Calculated properties

| Compound | Symmetry | Case | Functional | Cell volume per atom [Å³ per atom] | experiment |
|---|---|---|---|---|---|
| BrI | Cmcm | - | rVV10 | 36.7 | - |
| TiTa2Rh9 | P4/mmm, no. 123 | - | r2SCAN meta-GGA | 14.3 | - |
| HfTiZnIn | P4mm, no. 99 | - | TPSS | 18.0 | - |
| Ag6AuBi | P4/mmm | - | r2SCAN meta-GGA | 18.9 | - |
| LaNd2Ir | Pnma, no. 62 | - | r2SCAN meta-GGA | 30.6 | - |
| Ca3NiSi3 | C2/m, no. 12 | - | r2SCAN meta-GGA | 21.0 | - |
| Cd3S2Se | Immm, no. 71 | under 1.5 GPa | MS-B86bl | 21.1 | - |
| BaIrNiCu | R3m, no. 160 | (0001) plane strained biaxially by -0.8% | PET-OMat-S (machine-learned potential) | 21.1 | - |
| LaAlBr6 | Fm-3m, no. 225 | - | AM05 | 39.4 | - |
| TmMgGa | P-62m, no. 189 | - | r2SCAN meta-GGA | 21.6 | volume = 21.75 Å³/atom (diffraction) |
| TiCu3Al8 | C222, no. 21 | under 3 GPa | DFT (PBEsol) | 15.1 | - |
| TaWPt6 | P-6m2, no. 187 | - | HISS+SOC | 15.1 | - |
| Nb3SiO6F6 | Im-3m, no. 229 | - | r2SCAN meta-GGA | 14.2 | - |
| Hg2SIBr | C2/m, no. 12 | - | r2SCAN+rVV10 | 31.1 | - |
| Gd0.125Y0.875TaO4 | C2/c, no. 15 | disordered solid solution | r2SCAN meta-GGA | 12.3 | - |
| NaTl3Br4 | Cmmm, no. 65 | +2% [010] uniaxial strain | DFT (PBEsol) | 33.7 | - |
| Zn3Sc2N4 | P3m1 | - | r2SCAN meta-GGA | 11.4 | - |
| Mg2CdO3 | P-3m1, no. 164 | - | mBEEF | 10.6 | - |
| Co2Ni2CuAl5 | P2/m, no. 10 | - | SG4 | 11.8 | - |
| Th2NAsO | P3m1, no. 156 | (0001) plane strained biaxially by +1.5% | PET-MAD-S 1.6 (machine-learned potential) | 20.1 | - |
| InAl2P3 | Cmc21, no. 36 | - | r2SCAN+rVV10 | 21.9 | - |
| Ge2WO5 | P21, no. 4 | - | r2SCAN meta-GGA | 11.8 | - |
| Ba2BiAlO6 | P21/m, no. 11 | - | r2SCAN meta-GGA | 17.6 | - |
| KLiPuCl5 | C2/c | - | r2SCAN+U | 30.4 | - |